First-principles data

[r2SCAN] amorphous ZrO2 with a CdTi overlayer (remark: a learned potential made the glass; this method failed a lab check: effective work function on HfO₂): effective work function = 3.732 eV
[r2SCAN] MnPd6Cu2 (C2/m): quadrupole coupling size (Cu) = 2.08 MHz, highest NQR line (Cu) = 1.13 MHz
[r2SCAN] SrGaTaO5 (C2/c, No. 15): elastic constant (C44) = 36.2 GPa, elastic constant (C55) = 95.0 GPa, elastic constant (C66) = 50.6 GPa, elastic constant (C15) = 59.1 GPa, elastic constant (C25) = 11.2 GPa, elastic constant (C35) = -19.4 GPa
[PBEsol] Y2Zr2Se3S3 (Pm, No. 6): lowest optical phonon at the zone centre (negative if imaginary) = 94.34 cm⁻¹
[r2SCAN] Hf5Co4Cu (P4/mmm, No. 123): net moment = 0.34 μB/atom
[HSE06] BiPO4 (Cmcm): computed band gap = 3.46 eV; vs observed: BiPO4 (P21/c): band gap = 3.87 eV (powder, diffuse reflectance)
[r2SCAN+rVV10] LaGaO3(120) with a Pd(001) overlayer (remark: this method failed a lab check: a work of adhesion's change between two substrates): work of separation = 1.37 J/m², work of adhesion (at most twice the metal's surface energy) = 1.37 J/m², contact angle = 110 degrees
[PET-OMat-S (machine-learned potential)] Ag5InSb (P4/mmm, No. 123) (remark: without LO-TO splitting): top optical phonon = 134 cm-1
[r2SCAN] Sc6PdCu2 (Immm, No. 71): states at the Fermi level per eV per atom of its element (Sc 3d) = 0.90, states at the Fermi level per eV per atom of its element (Pd 4d) = 0.12, states at the Fermi level per eV per atom of its element (Cu 3d) = 0.087
[r2SCAN+rVV10] Pnma Ca2Si(100) on Fm-3m PbS(100): work of separation = 1.06 J/m², shortest distance across = 2.69 Å
[r2SCAN0] NaCl-type KBr: computed band gap = 6.65 eV; vs observed: band gap = 7.4 eV (rock salt, mostly low-temperature values)
[r2SCAN+rVV10 with HSE06 band edges] YF3(101) (Pnma) on top of Ag2BaSnSe4(001) (I222): valence offset (film less substrate) = -6.62 eV, conduction offset (film less substrate) = 2.83 eV